Calculated properties

## PdAu6Sn [P-6m2, no. 187], neutral Pd-on-Au antisite defect (PdAu) (site 2 of 2), 24 atoms per supercell
GGA-PBEsol results
N(E) within ~0.4 eV of EF: 0.356 states/eV per atom

## SrMo2SnAs6 [P-1]
r2SCAN meta-GGA results
enthalpy of formation: -0.39 eV per atom

## ordered AgInTe1.5S0.5 [C2, no. 5], F substitutional on Te (FTe), at (0, 0.73, 0) on Wyckoff site 2a, growth optimized to form this defect
r2SCAN+rVV10 with HSE06 band edges results
remark: further charges may be stable
E_form (EF at midgap): 1.28 eV

## Al6P3AsSb2 [P3m1, no. 156], -0.5% uniaxial strain parallel to [0001]
mBEEF results
elastic strain energy: 0.279 meV atom⁻¹
σ_uniaxial (tensile > 0): -0.736 GPa

## Sc6AsP2S3 [C2/m, no. 12]
r2SCAN meta-GGA results
intraband plasma frequency: 4.44 eV
root mean square (RMS) electron velocity on the Fermi surface: 6.18 ×10⁵ m/s
bulk resistivity × electron mean free path: 16.2 ×10⁻¹⁶ Ω m²
smallest intraband plasma frequency: 3.99 eV
Drude plasma energy (maximum over directions): 4.78 eV
product of bulk resistivity and mean free path (ρ0λ) along the optimal axis: 14.3 ×10⁻¹⁶ Ω m²

## CsK2BAs2 [C2/c]
r2SCAN+rVV10 results
hull distance: 10 meV atom⁻¹
cohesive energy per atom: 3.01 eV per atom
ρ: 3.09 g/cm^3

## Zn2Ti3O8 [R-3m, no. 166]
HSE06 hybrid DFT results
calculated bandgap: 3.60 eV

## Tm2S3 [Ia-3]
SCAN results
a-axis lattice constant: 12.441 angstrom
experiment: a = 12.449 Å (θ, Mn2O3 type)

## LiCaYBr6 [P-31c, no. 163], Mg substitutional on Y (MgY), at the defect's most favorable μ limit
r2SCAN+rVV10 with HSE06 band edges results
remark: further charges may be stable
E_form (EF at midgap): 0.39 eV

## Cr2Ta2O11 [R-3m, no. 166]
r2SCAN+rVV10, harmonic results
remark: relaxed again to a c axis 13% shorter than its try's
minimum optical phonon frequency at q = 0 (r2SCAN, imaginary given as negative): -29 cm-1
ω_max(Γ) (r2SCAN, no LO-TO splitting): 1091 cm-1
r2SCAN frequency of the softest cell-doubling mode (imaginary shown as negative): -55 cm-1
most negative vibrational frequency with the r2SCAN meta-GGA (0 if all frequencies are real): -55 cm-1
ω_max (r2SCAN): 1102 cm-1

## CuP4Se3Cl [P21/c, no. 14]
r2SCAN+rVV10 results
EFG Vzz (Cu): -1.38 ×10²¹ V/m²
electric field gradient asymmetry η at the copper nucleus: 0.77
unsigned quadrupole coupling constant (QCC) of Cu: 7.35 MHz
position of the highest-frequency peak in the copper NQR spectrum: 4.02 MHz
EFG Vzz (Cl): 9.83 ×10²¹ V/m²
electric field gradient asymmetry η at the chlorine nucleus: 0.79

## Rh3Ge2 [P-3m1]
r2SCAN meta-GGA results
real dielectric function ε1(633 nm): 2.2
optical dielectric constant (imaginary part, 633 nm): 17

## PrPd4Sb2 [P42/mnm], (310) surface
r2SCAN meta-GGA results
surface energy σ: 1.13 J m-2

## Y3Mg3Ir2Pd [P-62m, no. 189]
r2SCAN meta-GGA results
CIELAB lightness: 80
CIE 1976 b* coordinate: 0.00

## PbMgCdO4(1 2 1) surface [Imma, no. 74], on: cation
r2SCAN meta-GGA results
remark: with the H2O split
H2O adsorption energy at a metal or metalloid cation site: -2.37 eV

## Sc4Nb2Sn3C3 [C2/c]
r2SCAN meta-GGA results
Sc 3d projected DOS at the Fermi level (states/eV per Sc atom): 0.43
Nb 4d projected DOS at the Fermi level (states/eV per Nb atom): 0.77
Sn 5s projected DOS at the Fermi level (states/eV per Sn atom): 0.026
Sn 5p projected DOS at the Fermi level (states/eV per Sn atom): 0.23
C 2p projected DOS at the Fermi level (states/eV per C atom): 0.095

## Zr3Ni3Sb4 [I-43d, no. 220], p-type conduction
r2SCAN + spin-orbit coupling results
remark: The undoped crystal's own electrons and holes change the coefficient by 10 μV/K or more up to 10¹⁹ per cm³ at 600 K and up to 10²⁰ at 900 K, and the second set's often at heavier doping and lower temperature too. Those values, of which some even have their sign reversed, hang on the gap, and on giving electrons and holes the same relaxation time. HSE06 gives these bands a gap of 0.55 eV
thermoelectric power at 600 K and a carrier density of 1e+18 cm⁻³: -108 μV K⁻¹
thermoelectric power at 600 K and a carrier density of 1e+19 cm⁻³: 448 μV K⁻¹
thermoelectric power at 600 K and a carrier density of 1e+20 cm⁻³: 356 μV K⁻¹
thermoelectric power at 600 K and a carrier density of 1e+21 cm⁻³: 165 μV K⁻¹

## BaZnF4 [Cmc21, no. 36], interstitial H (H(i)), at the defect's most favorable μ limit
r2SCAN with HSE06 band edges results
E_form (EF at midgap): 0.73 eV

## VSi2 [I4/mmm, no. 139]
LAK results
remark: doubtful: it includes the strain energy of another functional's geometry
enthalpy of formation: -0.31 eV per atom
experiment: VSi2 (hexagonal, P6222): formation enthalpy = -125.6 kJ/mol

## tetragonal LaVO4 [I41/amd]
r2SCAN meta-GGA results
rigidity modulus: 35 GPa
modulus of elasticity in tension: 95 GPa

## AgRhSi2 [P21/m, no. 11]
GGA-PBEsol results
lowest zone-center optical phonon frequency (negative if imaginary): 74.59 cm-1

## orthoferrosilite (FeSiO3)
r2SCAN0 results
a-axis lattice constant: 5.228 angstrom
cell length b: 18.357 angstrom
c-axis length: 9.032 angstrom
experiment: a = 5.237, b = 18.418, c = 9.078 Å (297 K, diffraction, on the paper's own axes)

## Zn2MnSbO6 [P21/m, no. 11]
r2SCAN+U results
electron effective mass along b: 0.79 m_0
electron effective mass me* along the a direction: 3.2 m_0

## Zr2Ru5B4 [Pbam]
r2SCAN meta-GGA results
enthalpy of formation: -0.60 eV per atom